Simulation summary

Calculations on BaAg2GeSe2S2 [C2, #5] with r2SCAN+rVV10 yield a gap slope with pressure of -57.1 meV/GPa, a theoretical gap slope with log volume of 2.21 eV, a theoretical least direct gap slope with log volume of 2.21 eV and a hydrostatic bulk modulus of 38.7 GPa.
With r2SCAN+U, we obtain for Mg2TaWO6 [R3, #146] a gap slope with pressure of -10.1 meV/GPa, a theoretical gap slope with log volume of 1.88 eV, a theoretical least direct gap slope with log volume of 1.70 eV, a log moment slope with log volume of 0.15 and a hydrostatic bulk modulus of 186 GPa.
Calculations on demicheleite-(I) (BiSI) [Pnma] with r2SCAN+rVV10 yield a gap slope with pressure of -49.9 meV/GPa, a theoretical gap slope with log volume of 1.03 eV, a theoretical least direct gap slope with log volume of 1.03 eV and a hydrostatic bulk modulus of 20.7 GPa.
With r2SCAN+rVV10, we obtain for BN [P-6m2, #187] a gap slope with pressure of -13.4 meV/GPa, a theoretical gap slope with log volume of 0.48 eV, a theoretical least direct gap slope with log volume of 1.49 eV and a hydrostatic bulk modulus of 35.7 GPa. When BN (P63/mmc) is measured, the pressure slope of the gap is -36 meV/GPa (for the indirect gap, from the optical absorption edge). When BN (zinc blende, F-43m) is measured, the bulk modulus is 395 GPa (single crystal, 295 K, x-ray diffraction in diamond anvil cell).
With r2SCAN+rVV10, we obtain for Ge2Se3S [Cm, #8] a gap slope with pressure of -230 meV/GPa, a theoretical gap slope with log volume of 2.72 eV, a theoretical least direct gap slope with log volume of 1.58 eV and a hydrostatic bulk modulus of 11.8 GPa.
With r2SCAN, we obtain for Ba2Sr3CaMg2Si4O16 [Pm, #6] a gap slope with pressure of 61.4 meV/GPa, a theoretical gap slope with log volume of -6.80 eV and a hydrostatic bulk modulus of 111 GPa.
With r2SCAN+rVV10, we obtain for NH4Zn(NH3)PO4 [P2_1/c, #14] a gap slope with pressure of 113 meV/GPa, a theoretical gap slope with log volume of -4.03 eV, a theoretical least direct gap slope with log volume of -3.81 eV and a hydrostatic bulk modulus of 35.8 GPa.
Calculations on MgMnF6 [R-3] with r2SCAN+U yield a gap slope with pressure of 44.1 meV/GPa, a theoretical gap slope with log volume of -1.23 eV, a theoretical least direct gap slope with log volume of -1.23 eV, a log moment slope with log volume of 0.01 and a hydrostatic bulk modulus of 27.9 GPa.
With r2SCAN+U, we obtain for BaSr2Mn2Si4O14 [C2, #5] a gap slope with pressure of 18.0 meV/GPa, a theoretical gap slope with log volume of -1.91 eV, a theoretical least direct gap slope with log volume of -1.40 eV, a log moment slope with log volume of 0.11 and a hydrostatic bulk modulus of 106 GPa.
Calculations on Cu2GaBSe4 [I-4, #82] with r2SCAN yield a gap slope with pressure of 72.8 meV/GPa, a theoretical gap slope with log volume of -5.93 eV, a theoretical least direct gap slope with log volume of -5.93 eV and a hydrostatic bulk modulus of 81.5 GPa.
Calculations on MnCr(PO4)2 [P21/m] with r2SCAN+U yield a gap slope with pressure of 19.9 meV/GPa, a theoretical gap slope with log volume of -1.49 eV, a theoretical least direct gap slope with log volume of -0.17 eV, a log moment slope with log volume of 0.09 and a hydrostatic bulk modulus of 75.0 GPa.
Calculations on Ba3(BO3)2 [R-3c, #167] with r2SCAN yield a gap slope with pressure of 107 meV/GPa, a theoretical gap slope with log volume of -5.64 eV, a theoretical least direct gap slope with log volume of -6.49 eV and a hydrostatic bulk modulus of 52.7 GPa.
Calculations on Mg4Se3S [Pmn2_1, #31] with r2SCAN+rVV10 yield a gap slope with pressure of 87.0 meV/GPa, a theoretical gap slope with log volume of -4.63 eV, a theoretical least direct gap slope with log volume of -4.63 eV and a hydrostatic bulk modulus of 53.1 GPa.
Calculations on Ru2O2F3 [C2/c, #15] with r2SCAN yield a gap slope with pressure of -2.2 meV/GPa, a theoretical gap slope with log volume of 0.27 eV, a theoretical least direct gap slope with log volume of 0.11 eV, a log moment slope with log volume of 0.22 and a hydrostatic bulk modulus of 119 GPa.
With r2SCAN+U, we obtain for LuTiO3 perovskite a gap slope with pressure of -15.4 meV/GPa, a theoretical gap slope with log volume of 2.83 eV, a log moment slope with log volume of 0.10 and a hydrostatic bulk modulus of 184 GPa.
Calculations on α-VO(SO4) with r2SCAN+U+rVV10 yield a gap slope with pressure of -23.0 meV/GPa, a theoretical gap slope with log volume of 1.22 eV, a theoretical least direct gap slope with log volume of 2.59 eV, a log moment slope with log volume of 0.12 and a hydrostatic bulk modulus of 53.0 GPa.
With r2SCAN, we obtain for SrRhSbO6 [P312, #149] a gap slope with pressure of -1.5 meV/GPa, a theoretical gap slope with log volume of 0.13 eV, a theoretical least direct gap slope with log volume of -0.12 eV, a log moment slope with log volume of 0.12 and a hydrostatic bulk modulus of 90.5 GPa.
With r2SCAN, we obtain for BiOsSe [P2_1/c, #14] a gap slope with pressure of 19.5 meV/GPa, a theoretical gap slope with log volume of -2.55 eV, a theoretical least direct gap slope with log volume of -2.31 eV and a hydrostatic bulk modulus of 130 GPa.
With r2SCAN+U, we obtain for MnAs2O6 [P-31m, #162] a gap slope with pressure of -8.5 meV/GPa, a theoretical gap slope with log volume of 1.19 eV, a theoretical least direct gap slope with log volume of 1.23 eV, a log moment slope with log volume of 0.05 and a hydrostatic bulk modulus of 141 GPa.
With r2SCAN+rVV10, we obtain for SnP2O6F2 [P-3, #147] a gap slope with pressure of 62.3 meV/GPa, a theoretical gap slope with log volume of -1.70 eV, a theoretical least direct gap slope with log volume of -1.43 eV and a hydrostatic bulk modulus of 27.2 GPa.
With r2SCAN+rVV10, we obtain for SrCa8As6 [R-3, #148] a gap slope with pressure of -99.8 meV/GPa, a theoretical gap slope with log volume of 3.82 eV, a theoretical least direct gap slope with log volume of 2.66 eV and a hydrostatic bulk modulus of 38.3 GPa.
Calculations on CuAl2Cr3Se8 [R3m, #160] with r2SCAN yield a gap slope with pressure of 11.8 meV/GPa, a theoretical gap slope with log volume of -0.93 eV, a log moment slope with log volume of 0.50 and a hydrostatic bulk modulus of 79.2 GPa.
Calculations on C13H22O [P2_1, #4] with r2SCAN+rVV10 yield a gap slope with pressure of -72.4 meV/GPa, a theoretical gap slope with log volume of 0.67 eV, a theoretical least direct gap slope with log volume of 0.64 eV and a hydrostatic bulk modulus of 9.2 GPa.
Calculations on Mg2FeTeO6 [P1, #1] with r2SCAN+U yield a gap slope with pressure of 9.4 meV/GPa, a theoretical gap slope with log volume of -1.45 eV, a theoretical least direct gap slope with log volume of -1.45 eV, a log moment slope with log volume of 0.02 and a hydrostatic bulk modulus of 153 GPa.